When Ag(100) (Fm-3m)/SrZnO2(101) (Pnma), fit 2 is calculated with r2SCAN+rVV10 (remark: this method failed a lab check: work of separation), the work of separation (WoS) is 0.936 J m-2. We ran r2SCAN + spin-orbit coupling on Ga10MnLa2 (space group I4/mmm) and found that its μ_orb of La (spins ∥ c) is -0.002 Bohr magnetons. We ran r²SCAN on Ir3NpCa2 (space group R-3m) and found that its reflectance dip wavelength is 630 nm and its reflectivity at the dip wavelength is 50 %. When Al5Zn2Ag4 (space group C2/m) is calculated with r²SCAN, the density of electronic states at εF is 0.19 per eV per atom. We ran r²SCAN on ZnRhCoV (space group F-43m) and found that its interband part of Im ε(ω) at a photon energy of 3 eV is 23 and its interband part of Im ε(ω) at a photon energy of 5 eV is 8.4. We ran r²SCAN on SrB4O7 (space group Pmn21) and found that its barrier height for polarisation switching, upper bound is 166 meV/atom, its upper limit on the depth of the polar energy well is 98.7 meV/atom, its upper bound on the theoretical polarization switching field is 442 MV/cm and its energy of the nonpolar reference structure relative to the polar phase is 166 meV/atom. We ran r²SCAN on Ti3AlC4 (space group Pm-3m) (at 600 K) and found that its median heat-carrier MFP is 20 nm, its median vg (heat carriers) is 5.1 km s⁻¹ and its median relaxation time τ of the heat carriers is 4.0 ps. When Pd2AuIn4 (space group C2/m) is calculated with r²SCAN, the mean atomic volume is 21.6 Å^3/atom. When the (011) surface of Zr3Cr2Ga6 (space group Pmmn) (ending in half a plane of Cr over Ga) is calculated with r²SCAN, the perpendicular relaxation of the outermost chromium atoms away from the slab's central plane is -0.21 Å. When an ultrathin sheet of ErHCl (two monolayers stacked with a 180° twist, chlorine above chlorine) is calculated with r2SCAN+D3(BJ), the density of states within about 0.2 eV of the Fermi energy is 2.080 states/eV per atom, the spin polarization near EF is -97.16 %, the maximum local spin moment is 2.789 Bohr magnetons and the interlayer binding energy of the bilayer is 0.161 J m-2. We ran DD-RSH-CAM on interstitial H in Al4B6O15 (space group R3) and found that its (−/+) transition level above the valence band is 5.87 eV and its (−/+) transition level below the conduction band is 4.56 eV. When IrO2(110) (P42/mnm)/GeO2(100) (P42/mnm) is calculated with r2SCAN+rVV10, the d_min (film–substrate) is 1.91 Å and the interface dipole Δ is -0.757 eV. We ran r²SCAN on the (110) surface of Cu2CaO3 (space group Pmmn) (half a layer of O termination above Cu, O and Ca, from the bulk band edges) and found that its surface ionization potential (IP) is 5.55 eV. We ran HSE on the point defect V_S in MoWSe2S2 (space group P-6m2) (remark: further charges may be stable) and found that its (−/0) acceptor level above the valence band is 1.04 eV and its (−/0) acceptor level below the conduction band is 0.22 eV. We ran TASK on Ag2TeCl6 (space group R-3) (under biaxial strain of -0.5% in the (11-20) plane) and found that its calculated electronic band gap is 3.12 eV. When GaAgSr (space group C2/m) is calculated with r²SCAN, the perceptual lightness L* is 82, the CIELAB a* (+ red, − green) is -1, the CIE 1976 b* coordinate is 6 and the chroma (C*ab) is 6. When C5H16Cl2O9P2Zn (space group P-1) is calculated with r2SCAN+rVV10, the mean atomic volume is 9.8 Å^3/atom. In experiments on it, the volume is 10.27 Å³/atom (120 K, diffraction). We ran r2SCAN+U+rVV10 on WO3N2H4 (space group P3221) and found that its hull distance is 101 meV/atom and its D_calc is 5.00 g cm⁻³. When MgZrCr (space group P4/nmm) is calculated with r²SCAN, the zirconium 4d density of states at the Fermi energy per eV per zirconium atom is 0.68 and the chromium 3d density of states at the Fermi energy per eV per chromium atom is 0.32. We ran r2SCAN + spin-orbit coupling on n-type carriers in sulvanite-type copper vanadium telluride (space group P-43m) (remark: The undoped crystal's own electrons and holes change the coefficient by 10 μV/K or more up to 10¹⁹ per cm³ at 600 K and up to 10²⁰ at 900 K, and the second set's often at heavier doping and lower temperature too. Those values, of which some even have their sign reversed, hang on the gap, and on giving electrons and holes the same relaxation time. r2SCAN usually makes a gap too narrow. HSE06 gives these bands a gap of 1.00 eV) and found that its absolute Seebeck coefficient S(T = 900 K) at doping level N = 1e+18 cm⁻³ is 266 μV/K, its absolute Seebeck coefficient S(T = 900 K) at doping level N = 1e+19 cm⁻³ is 83 μV/K, its absolute Seebeck coefficient S(T = 900 K) at doping level N = 1e+20 cm⁻³ is -419 μV/K and its absolute Seebeck coefficient S(T = 900 K) at doping level N = 1e+21 cm⁻³ is -261 μV/K. We ran r2SCAN+rVV10 on PbF2(110) (Fm-3m)/As2Se3(010) (P21/c) and found that its work of separation (WoS) is 0.362 J m-2, its d_min (film–substrate) is 2.92 Å and its interface dipole Δ is -0.139 eV. When Co5Mn2Si (space group Pbam) is calculated with MACE-MPA-0 (machine-learned potential), the mean atomic volume is 11.1 Å^3/atom. When GaCaC3 (space group P6/mmm) is calculated with GGA-PBEsol, the ρph(300 K) along the most conductive axis is 11.28 μΩ·cm, the resistivity anisotropy ρ_max/ρ_min is 8.15, the phonon-limited electrical resistivity at 77 K from the Ziman formula is 2.33 μΩ·cm, the temperature coefficient of the phonon-limited resistivity at room temperature is 0.418 % per K, the electron momentum relaxation time at room temperature (Drude model) is 21.2 fs and the ħω_p (PBEsol) is 3.80 eV. We ran r²SCAN on the point defect V_Ta^× in Nb2TaO6 (space group P42/mnm) (Ta-rich regime) and found that its defect formation energy without geometry optimisation is 8.50 eV and its change in net magnetic moment is 0.3 Bohr magnetons. We ran AM05+SOC on RhBaCl6 (space group R-3m) and found that its net magnetization is 0.03 μ_B/atom. We ran r2SCAN+rVV10 on CsSnSe3 (space group P-1) and found that its hull distance is 0.0 meV/atom, its cohesive energy (E_coh) is 3.29 eV atom⁻¹, its D_calc is 4.80 g cm⁻³ and its formation energy with SOC is -0.818 eV atom⁻¹. As measured, CsSnSe3 (P-1) has a density of 4.762 g/cm³ (triclinic, single crystal, X-ray density). When the SiO2(001) (I-42d)/ZnGeAs2(100) (I-42d) heterojunction is calculated with r2SCAN+rVV10 with HSE06 band edges, the VBO (SiO2 − ZnGeAs2) is -4.21 eV and the CBO (SiO2 − ZnGeAs2) is 2.59 eV. When CoFe2 (space group P-3m1) (under biaxial strain of -3% in the (0001) plane) is calculated with EAM (force field), the energy relative to the unstrained structure is 27.00 meV/atom and the mean in-plane stress σ∥ (positive = tensile) is -13.07 GPa. We ran r²SCAN on Ta2CuAu (space group Pmm2) and found that its density of electronic states at εF is 0.45 per eV per atom. We ran r2SCAN+rVV10 on amorphous Ge28Si24As8Se40 (remark: a learned potential made the glass; its conductivities tend to be high) and found that its minimum thermal conductivity κ_min at room temperature from the Cahill model is 0.45 W m⁻¹ K⁻¹, its high-temperature minimum thermal conductivity (Cahill model) is 0.46 W m⁻¹ K⁻¹, its longitudinal elastic wave speed is 3.40 km s⁻¹ and its shear wave velocity is 1.94 km s⁻¹. We ran HSEsol on tin triphosphide (SnP3) (space group Pmm2) and found that its density of states within about 0.2 eV of the Fermi energy is 0.215 states/eV per atom. When Zr3La4O12 (space group P-1) (evaluated at temperature T = 600 K) is calculated with r²SCAN, the median heat-carrier MFP is 19 nm, the median vg (heat carriers) is 3.0 km s⁻¹ and the median relaxation time τ of the heat carriers is 5.5 ps.